Simulation summary

DFT-r2SCAN gives NbAu$_3$SeTe$_3$ in R3m an E$_{form}$ of -0.33 eV atom⁻¹. HSEsol+SOC predicts that Ba2Mg4Au2ZnCd in P4mm (2 + 2 superlattice) (remark: doubtful) has a mean density of states in a window of roughly ±0.4 eV centred on E$_F$ of 0.504 states/eV per atom. r2SCAN+U+rVV10 predicts that double perovskite FeNaCs$_2$Cl$_6$ has a high-frequency edge of the phonon DOS of 307 cm⁻¹, a highest LO phonon frequency at Γ of 305 cm⁻¹, an average phonon frequency ⟨ω⟩ of 138 cm⁻¹, a Θ$_D$ from the first moment of the phonon DOS of 265 K, a width of the largest phonon bandgap of 18 cm⁻¹ and a vibrational zero-point energy of 25.6 meV atom⁻¹. r2SCAN+SOC predicts that Zn$_2$Au$_2$Pt$_3$Pd in I4mm has a mean density of states in a window of roughly ±0.4 eV centred on E$_F$ of 0.392 states/eV per atom. DFT-PBEsol predicts that ordered Si$_{0.25}$Ge$_{0.75}$O$_2$ in P$\bar{4}$ (biaxial ε$_∥$ = -2.4%, (001) plane) has a lowest zone-center optical phonon frequency (negative if imaginary) of 46.82 cm⁻¹. DFT-r2SCAN predicts that RuLi$_3$Cl$_8$ in C222 has an average on-site plus induced spin moment μ$_s$ per Ru of 3 Bohr magnetons. DFT-HSE06 predicts that AgTcBr5 in C2/c has a calculated minimum direct band gap of 1.48 eV. r2SCAN+rVV10 shifted to the HSE06 gap gives C$_7$H$_{16}$N$_2$O$_4$ in P2$_1$ an index of refraction at 589 nm for light polarized 36° from the c-axis of 1.56, a refractive index along the b axis at 589 nm of 1.57 and a real part of the refractive index at 589 nm with the electric field 33° off the a axis of 1.59. r2SCAN+U+rVV10 predicts that MnBr$_2$·4H$_2$O in P2$_1$/c has an average Bader volume of Mn of 10.8 Å^3, an average Bader volume of O of 17.1 Å^3, an average Bader volume of H of 2.1 Å^3 and an average Bader volume of Br of 36.2 Å^3. DFT-r2SCAN gives Ca2Rh5AgB2 in P4/mbm a volume of 14.4 A^3/atom. r2SCAN+rVV10 predicts that NpBaLiTe$_3$ in Cmcm has an E(VB) − E(VB−1) in the spin channel of the valence-band maximum of 0.03 eV. DFT-r2SCAN gives Th$_3$LuC$_4$ in Cm an E$_{form}$ of -0.35 eV atom⁻¹. DFT-r2SCAN predicts that the (2-1-12) surface of AlSnAsO6 in P312 has a surface energy σ of 1.70 J/m². r2SCAN + spin-orbit coupling gives p-type transport in Ta$_2$Bi$_2$SrO$_9$ in Cmc2$_1$ an absolute Seebeck coefficient S(T = 900 K) at doping level N = 1e+18 cm⁻³ of 850 μV K⁻¹, an absolute Seebeck coefficient S(T = 900 K) at doping level N = 1e+19 cm⁻³ of 652 μV K⁻¹, an absolute Seebeck coefficient S(T = 900 K) at doping level N = 1e+20 cm⁻³ of 453 μV K⁻¹ and an absolute Seebeck coefficient S(T = 900 K) at doping level N = 1e+21 cm⁻³ of 253 μV K⁻¹. DFT-r2SCAN gives CrIr2MoO10 in P1 a density of 7.67 g cm⁻³, a cohesive energy of the solid of 5.06 eV atom⁻¹ and a density of states at the Fermi level of 0.372 per eV per atom. DFT-r2SCAN predicts that Fe13O20 in P21/c has a density of 5.29 g cm⁻³, an E$_{compound}$ − E$_{competing}$ phases of 17 meV atom⁻¹ and a cohesive energy of the solid of 5.21 eV atom⁻¹. DFT-r2SCAN predicts that the Mo$_2$O$_5$ (110) surface in I$\bar{4}$ has a surface energy σ of 0.83 J/m². DFT-r2SCAN predicts that Zn$_2$Cu$_4$La in I4/mmm has a magnitude of the Cu quadrupole coupling constant of 14.7 MHz, a highest nuclear quadrupole resonance frequency of copper of 7.72 MHz, an electric field gradient (EFG) V$_{zz}$ at zinc nuclei of 0.81 ×10²¹ V/m², a Zn-site field-gradient asymmetry parameter of 0.00, a magnitude of the Zn quadrupole coupling constant of 2.40 MHz and a highest nuclear quadrupole resonance frequency of zinc of 0.720 MHz. DFT-r2SCAN gives ZrPu$_2$Li$_3$S$_6$ in C2/m an average Bader volume of Li of 3.9 Å^3, an average Bader volume of Pu of 20.3 Å^3, an average Bader volume of Zr of 13.2 Å^3 and an average Bader volume of S of 29.9 Å^3. r2SCAN+rVV10 gives Ba4SbAsO in I4mm an average on-site harmonic force constant for barium of 62 N/m, an average on-site harmonic force constant for antimony of 54 N/m, an average on-site harmonic force constant for arsenic of 50 N/m and an average on-site harmonic force constant for oxygen of 79 N/m. optPBE-vdW predicts that Hf substituting for Sr (16-fold site) in Sr3Ag11 in C2/m (1 in 6) (remark: doubtful: it includes the strain energy of another functional's geometry) has a substitution energy E$_{sub}$ of 2.45 eV. r2SCAN shifted to the HSE06 gap predicts that Sr2TaN3 in Cmc21 has a static index of refraction (electronic only) of 2.22, a high-frequency dielectric constant of 4.92, a n at 589 nm of 2.31, a static electronic birefringence of 0.075, a refractive-index anisotropy at 589 nm of 0.086 and an Abbe number V$_d$ of 17. DFT-PBEsol gives AlNiGe in F$\bar{4}$3m (P = 8 GPa) a lowest zone-center optical phonon frequency (negative if imaginary) of 237.4 cm⁻¹. DFT-PBEsol predicts that La2Cu4P3 in I-4m2 has an E$_{form}$ of -0.72 eV atom⁻¹. r2SCAN+rVV10 gives amorphous Si-doped Ta$_2$O$_5$ (10 cation % Si) (remark: a learned potential made the glass) a glass-limit thermal conductivity at 300 K from Cahill's formula of 0.75 W/(m·K), a Cahill-Pohl lower limit to the thermal conductivity at high T of 0.81 W/(m·K), a v$_L$ of 3.99 km/s and a transverse sound speed c$_T$ of 2.28 km/s. r2SCAN+U+rVV10 predicts that MgMoF6 in C2/m has a density of 3.90 g cm⁻³. DFT-r2SCAN gives Ga2TeSe2 in Cc a magnetic moment of 0.00 μB/atom. DFT-r2SCAN predicts that Co$_6$ZrAs$_4$ in P$\bar{6}$m2 has a 11 component of the elastic stiffness tensor in Voigt notation of 296 GPa, a 12 component of the elastic stiffness tensor in Voigt notation of 117 GPa, a 13 component of the elastic stiffness tensor in Voigt notation of 105 GPa, a 33 component of the elastic stiffness tensor in Voigt notation of 273 GPa and a 44 component of the elastic stiffness tensor in Voigt notation of 67.7 GPa. DFT-r2SCAN gives BaSO$_3$ in P2$_1$/m (constrained to the BaSeO$_3$ lattice) a calculated energy band gap of 4.90 eV. DFT-r2SCAN gives Sr$_2$TeO$_5$ in Cmcm a ΔE(VB1–VB2) of 0.00 eV. r2SCAN+U gives RbFe2F6 in Pnma a density-of-states mass of conduction electrons of 38 m_0, an effective density of states in the conduction band at 300 K of 6e+21 cm⁻³, an energy distance to the next-lowest conduction band with the same spin orientation of 0.00 eV, an effective hole mass for density of states calculations of 32 m_0, a VB effective density of states at 300 K of 4.6e+21 cm⁻³ and an E(VB) − E(VB−1) in the spin channel of the valence-band maximum of 0.00 eV. Experimentally, unstrained Ti (P63/mmc) has a plasma energy of 2.52 eV (Drude fit by eye to infrared optical constants). DFT-PBEsol predicts that alpha-Ti in P63/mmc (-2% uniaxial strain along [0001]) has a mean density of states in a window of roughly ±0.2 eV centred on E$_F$ of 1.128 states/eV per atom, a ⟨v$_F$⟩ of 2.687 10⁵ m/s, a free-carrier plasma energy averaged over all directions of 4.059 eV, an ab-plane unscreened plasma frequency of 4.107 eV, a c-axis Drude plasma frequency of 3.961 eV and a ρ$_{0λ}$ averaged over transport directions of 11.15 10⁻¹⁶ Ω m².